Simulation summary

CaLaPt2Ga2 in P-3m1 by r²SCAN → shear modulus 21.3 GPa, elastic modulus 58.4 GPa, Poisson's ratio 0.37, calculated density 9.02 g/cc, bulk modulus −V(∂P/∂V) 58.4 GPa, universal anisotropy index A^U 1.4
MoPd4 in I4/m, +3% biaxial strain in the (001) plane by r²SCAN → mean atomic volume 15 Å³/atom
CsCu2NbTe4 in C2, temperature: 300 by Boltzmann equation in r2SCAN+rVV10 → average lattice thermal conductivity at 300 K from the Boltzmann transport equation with r2SCAN 0.64 W/m-K, smallest eigenvalue of the κL tensor at 300 K (r2SCAN-BTE) 0.32 W/m-K, highest-to-lowest directional ratio of lattice thermal conductivity κl at 300 K obtained by solving the BTE with r2SCAN force constants 3.12, average phonon linewidth-to-frequency ratio at 300 K from the Boltzmann transport equation with r2SCAN 2.00 %, coherence fraction κC/(κP + κC) at 300 K from r2SCAN BTE calculations 10.44 %
Eu3Al2Ge4 in C2/m by r²SCAN → Js 1.19 T, spin polarization at EF 89 %
amorphous In42Ga32Sn26 oxide by r2SCAN with HSE06's shift (remark: a learned potential made the glass) → refractive index n at λ = 633 nm 2.053
MnGaAm2O6 in P2_1/c by r2SCAN+U → mean Mn Bader volume 7.6 Å^3, mean Ga Bader volume 6.8 Å^3, mean Am Bader volume 16.7 Å^3, mean O Bader volume 11.6 Å^3
strontium iron rhenium oxide (Sr2FeReO6) in I4/m, (100) face, outermost layer half a layer of O, subsurface half a layer of O and Sr2FeReO2 by r²SCAN → average surface stress (fxx + fyy)/2 (positive in tension) 0.6 N/m
Al3CrO6 in Pc, for T = 300 K by r2SCAN+U → phonon thermal conductivity in the a direction inside one 100 nm grain 14 W/m-K, b-axis lattice thermal conductivity of a single 100 nm grain 14 W/m-K, c-axis κph within one 100 nm crystallite 14 W/m-K
Hf2Pd2LiAg in Amm2 by HSE → E_f -0.5 eV per atom
La2NiCuSi4 in Amm2, Si migration by the vacancy mechanism, path: the easiest by r2SCAN on a learned potential's paths → migration barrier 1.47 eV
Er3Pd8Sb4 in Fm-3m by r²SCAN → density of electronic states at εF 0.56 per eV per atom
delafossite AgInO2 in R-3m by GW (G0W0 from r2SCAN) → calculated maximum gap around the Fermi energy 1.703 eV, calculated HOMO-LUMO energy gap ΔEHL 1.703 eV; vs experimental value: band gap = 2.1 eV (3-layer polytype, powder, diffuse reflectance)
Ti10CdIn in C2/m, uniaxial strain ε = -3% along [100] by HSE → calculated bandgap energy 0.0 eV
WCrIr2 in Pmm2 by r²SCAN → log-log slope of magnetic moment versus volume 1.65, bulk modulus −V(∂P/∂V) 294 GPa
Ca2MgPd4Sb3 in P-4m2 by r²SCAN → wavelength of the reflectance dip 440 nm, reflectance at the dip 34 %
Li2TcI6 in R-3 by HSE → calculated energy band gap of an isolated layer 1.98 eV